## KNaNdTaO5 (space group P4/nmm), Na on K's site
r2SCAN with HSE06 band edges results
emission width at 300 K (electron capture at charge +1): 0.80 eV

## omega-Hf
PBEsol with spin–orbit coupling results
plasma energy: 3.7 eV
root mean square Fermi speed: 0.40 ×10⁶ m/s
states of both spins at Fermi level: 0.71 per eV per atom
electron phonon coupling lambda: 0.42
transport electron phonon coupling: 0.42
phonon energy below which half of the transport coupling lies: 11 meV
experiment: Hf (P63/mmc): electron–phonon coupling constant = 0.34 (by McMillan's formula)

## GaCu2PtSc4 (space group R-3m), Y substitutional on Sc (14-fold site), 1 in 16
DFT (PBEsol) results
density of states within about 0.4 eV of the Fermi level: 0.681 states/eV per atom

## LaMg6Zn4 (space group P-6m2), (0001) surface
DFT (r2SCAN) results
surface energy: 1.0 J/m²

## AlPdSr2O6 (space group R-3m)
DFT (r2SCAN) results
states at the Fermi level: 0.21 per eV per atom

## antifluorite Mg2Ge (space group Fm-3m)
r2SCANh results
lattice constant a: 6.356 Å
experiment: a = 6.37 Å (C1)

## RbBeCl3 (space group C2/m)
hybrid DFT (HSE06) results
calculated band gap: 7.3 eV

## Cu2Ca3O4Cl2 (space group I4/mmm), -1% biaxial strain in the (100) plane
DFT (PBEsol) results
volume: 14 Å³ per atom

## C6H22N2O6P2 (space group P21/c)
r2SCAN+rVV10 results
hole mass (at 12° from [10−1]): 10 m_e
hole mass (along b): 11 m_e

## HfTiAs2 (space group P-6m2)
DFT (r2SCAN) results
colour CIELAB (L*): 73
colour CIELAB (a*): 5
colour CIELAB (b*): 4
colour CIELAB (C*): 6

## rock-salt MnO
BEEF-vdW results
volume: 11 Å³ per atom
experiment: volume = 10.96 Å³/atom (diffraction)

## Na3AgU2Se6 (space group C2/m)
r2SCAN+rVV10 results
spin polarisation of current: 100 %